DFT results

Nb5CuSn3 [P63/mcm]; r²SCAN; E_above_hull: 3 meV/atom; E_coh per atom: 5.27 eV/atom; D(E_F): 0.50 per eV per atom; bare Sommerfeld coefficient: 10.62 mJ/(mol K²); ρ_calc: 8.90 g/cc; formation energy E_f calculated with spin–orbit coupling (SOC): -0.177 eV/atom
Am5Ru2O12 [C2/m]; r²SCAN; E_above_hull: 17 meV/atom; E_coh per atom: 5.67 eV/atom; D(E_F): 0.52 per eV per atom; bare Sommerfeld coefficient: 23.2 mJ/(mol K²); ρ_calc: 10.17 g/cc; formation energy E_f calculated with spin–orbit coupling (SOC): -2.672 eV/atom
Sc5Co2Pt [I4/mcm]; r²SCAN; E_above_hull: 48 meV/atom; E_coh per atom: 4.90 eV/atom; D(E_F): 0.74 per eV per atom; bare Sommerfeld coefficient: 13.92 mJ/(mol K²); ρ_calc: 5.99 g/cc; formation energy E_f calculated with spin–orbit coupling (SOC): -0.493 eV/atom
uranium trisilicide (USi3) [Pm-3m]; r²SCAN; E_above_hull: 13 meV/atom; D(E_F): 0.46 per eV per atom; bare Sommerfeld coefficient: 4.28 mJ/(mol K²); ρ_calc: 8.20 g/cc; formation energy E_f calculated with spin–orbit coupling (SOC): -0.335 eV/atom; vs experiment: Sommerfeld coefficient = 14 mJ/(mol K²), density = 8.15 g/cm³ (cubic, theoretical density), formation enthalpy = -130.6 kJ/mol (298 K)
AlB2-type scandium diboride (ScB2) [P6/mmm]; r2SCAN, quasi-harmonic to first order, at constant pressure, with the electrons' part, if any; heat capacity at constant pressure at 300 K (r2SCAN): 49.5 J/(mol K)
Rb2In2As2O [C2/m]; r2SCAN+rVV10; vibrational contribution to the entropy at 50 K: 45.5 J/(mol K); vibrational contribution to the entropy at 100 K: 117.6 J/(mol K); vibrational contribution to the entropy at 200 K: 217.7 J/(mol K); vibrational contribution to the entropy at 298 K: 282.1 J/(mol K); vibrational contribution to the entropy at 600 K: 400.4 J/(mol K); vibrational contribution to the entropy at 1000 K: 488.6 J/(mol K)
Fr6I2Br3 [C2/m]; r2SCAN+rVV10; E_above_hull: 74 meV/atom; D(E_F): 0.13 per eV per atom; bare Sommerfeld coefficient: 3.4 mJ/(mol K²); ρ_calc: 4.69 g/cc; formation energy E_f calculated with spin–orbit coupling (SOC): -1.644 eV/atom
Ir3Ge7 [Im-3m], element: Ge; PBEsol, harmonic; edge ratio ν_high/ν_low of the lowest-frequency vibrational band gap calculated with PBEsol (1 if no gap opens): 1; PBEsol zero-point energy: 31.3 meV/atom; S_vib (298 K, PBEsol): 325 J/(mol K); phonon band centre of the Ge sublattice (DFT-PBEsol): 180 cm^-1; PBEsol ⟨F⟩ of Ge: 152 N/m; 1D u_rms (Ge, 0 K, PBEsol): 0.0385 Å